HfO5Y2 in Pnma
functional: r2SCAN meta-GGA
average on-site force constant of Y: 205 N/m
average on-site force constant of Hf: 444 N/m
average on-site force constant of O: 192 N/m

(210) barite-type BaO4Se surface
functional: DD-RSH-CAM, as a correction to r2SCAN
surface ionisation energy (DD-RSH-CAM): 10.65 eV
E_vac − E_CBM (DD-RSH-CAM): 1.90 eV

Li2Fe3SbO8 in P63mc, 121Sb Mössbauer spectrum
functional: r2SCAN meta-GGA
isomer shift at Sb nuclei (InSb standard): 7.47 mm/s
quadrupole coupling eQV_zz at the Sb site: 0.56 mm/s
electric field gradient Vzz at Sb: -1.28 ×10²¹ V/m²
asymmetry parameter η of the Sb EFG tensor: 0.57

C14H16MnN2O6 in P2_1/c
functional: r2SCAN+rVV10 shifted to the HSE06 gap
long-wavelength index of refraction: 1.72
ion-clamped dielectric constant: 2.98
n(589 nm): 1.76
zero-frequency electronic birefringence Δn(0): 0.270
optical birefringence at 589 nm: 0.294
Abbe number: 29

MnRh6V in P4/mmm
functional: r2SCAN meta-GGA
maximum spin moment within an atomic sphere: 3.78 Bohr magnetons

In3Ir2Mg3Pd in P-62m
functional: r2SCAN meta-GGA
D(EF) with spin-orbit interaction: 0.38 per eV per atom

NbS2 in R-3m
functional: GFN1-xTB (tight binding)
remark: without LO-TO splitting
highest Γ-point phonon frequency: 355 cm^-1
experiment: NbS2 (3-layer polytype, R3m): highest zone-centre phonon = 450 cm⁻¹ (Raman spectroscopy)

Ag3Au2Mg4 in C2/m
functional: r2SCAN meta-GGA
absorptive part of the interband relative permittivity at 0.5 eV: 79
absorptive part of the interband relative permittivity at 0.75 eV: 43
absorptive part of the interband relative permittivity at 1 eV: 25
absorptive part of the interband relative permittivity at 1.25 eV: 15
absorptive part of the interband relative permittivity at 1.5 eV: 9.7
absorptive part of the interband relative permittivity at 2 eV: 12

Al2InLa2 in P4/mbm
functional: r2SCAN meta-GGA
smallest aluminum–aluminum separation d_min: 2.67 angstrom
In–Al nearest-neighbor distance: 2.95 angstrom
La–Al nearest-neighbor distance: 3.25 angstrom

NdPdAs in P63/mmc, holes
functional: r2SCAN+SOC
remark: The undoped crystal's own electrons and holes change the coefficient by 10 μV/K or more up to 10²⁰ per cm³ at 300 K, up to 10²¹ at 600 K and up to 10²¹ at 900 K, and the second set's often at heavier doping and lower temperature too. Those values, of which some even have their sign reversed, hang on the overlap, and on giving electrons and holes the same relaxation time. r2SCAN can close a real gap. In the DFT code and without spin-orbit coupling, HSE06 gives these bands no gap
S (300 K, doping 1e+18 cm⁻³): -7 μV/K
S (300 K, doping 1e+19 cm⁻³): -7 μV/K
S (300 K, doping 1e+20 cm⁻³): -6 μV/K
S (300 K, doping 1e+21 cm⁻³): 10 μV/K

BiO8SbV2 in P2, +3% biaxial strain in the (100) plane
functional: r2SCAN meta-GGA
lattice parameter a: 5.298 angstrom
b: 5.803 angstrom
c lattice constant: 6.760 angstrom
ρ: 4.518 g/cm³
mean nearest-neighbour distance: 1.764 angstrom
minimum first-shell coordination distance d_min of V: 1.675 angstrom

CO2-III in Cmce, at 6 GPa
functional: HSE06+D3
distance from carbon to the furthest atom in its first coordination sphere: 1.159 angstrom
volumetric strain: -26.51 %

Al3B8 in Fmmm
functional: DFT (PBEsol)
net magnetization: 0.00 μB per atom

CuLaPt2Si2 in P-3m1, on the lattice of LaPt2PdSi2
functional: OFR2
average DOS within approximately ±0.2 eV of the Fermi level: 0.521 states/eV per atom

Sr2TiO(PO4)2 in Cc
functional: r2SCAN meta-GGA
remark: without LO-TO splitting
highest Γ-point phonon frequency: 1138 cm^-1

(010) CaNb2O6 surface in Pbcn, outermost layer 2 O, subsurface 2 O and 2 O, from the bulk band edges
functional: HSE06 hybrid DFT
CBM depth below vacuum: 3.32 eV

BaCu2O4 in Cmmm
functional: r2SCAN meta-GGA
theoretical bandgap energy: 1.02 eV

Sr6InGa2Si3 in C2
functional: r2SCAN meta-GGA
mean atomic volume: 30.3 Å^3/atom

O10Pb4STe in Cm
functional: MACE-MPA-0 (machine-learned potential)
mean atomic volume: 17.9 Å^3/atom

half-Heusler CuMgSb in F-43m, valence-band holes
functional: HSE06+SOC
S (600 K, doping 1e+18 cm⁻³): -1 μV/K
S (600 K, doping 1e+19 cm⁻³): -1 μV/K
S (600 K, doping 1e+20 cm⁻³): 1 μV/K
S (600 K, doping 1e+21 cm⁻³): 21 μV/K

Np2O12Rb5 in C2/m
functional: r2SCAN meta-GGA
DOS at EF: 0.35 per eV per atom

C9H7ClN2S2 in P21
functional: r2SCAN+rVV10
electron effective mass along an axis tilted 22 degrees from [101]: 1.8 m_e
electron effective mass along an axis tilted 3 degrees from [10−1]: 4.3 m_e
me* along b: 12 m_e

Ag3SSe3V in R3m
functional: HSE06 hybrid DFT
lowest zone-center optical phonon frequency (negative if imaginary): 34.82 cm^-1

C6H4BCl3N2Se in C2/m
functional: v2-sregTM
theoretical bandgap energy: 1.72 eV

C12H16CuN4O4 in P2_1/c
functional: r2SCAN+rVV10
Js: 0.034 T

AlInW2O8 in P-3m1
functional: r2SCAN meta-GGA
mean atomic volume: 16.4 Å^3/atom

C6H6N2O2 in P2_1/c
functional: r2SCAN+rVV10 shifted to the HSE06 gap
theoretical absorption onset relative to the band gap: 0.13 eV
direct-transition absorption onset at α = 10 × 10⁴ cm⁻¹: 2.83 eV
direct optical absorption coefficient α at λ = 589 nm: 0.00 per μm
ideal solar cell efficiency η (thickness L = 0.5 μm, direct absorption): 17.3 %

(20-1) Ag2Nb7O19 surface in C2
functional: r2SCAN meta-GGA
E_surf: 0.84 J/m^2

AgGaPH in P3m1
functional: HSE06 hybrid DFT
electron effective mass: 0.32 m_e

Ge2NiRu in Pmc2_1
functional: r2SCAN meta-GGA
Ni–Ge nearest-neighbor distance: 2.36 angstrom
Ru–Ge nearest-neighbor distance: 2.43 angstrom

AlRhSr2 in R3m
functional: r2SCAN+rVV10
mean atomic volume: 32.8 Å^3/atom

ZnBe2Se3 in Cc, Se vacancy, site 4a at 0.14 0.1 0.39
functional: r2SCAN with HSE06 band edges
remark: further charges may be stable
(2+/0) level relative to the valence band maximum: 1.23 eV
(2+/0) level's depth below the conduction band minimum: 2.30 eV
(0/2-) level relative to the valence band maximum: 2.86 eV
(0/2-) level's depth below the conduction band minimum: 0.67 eV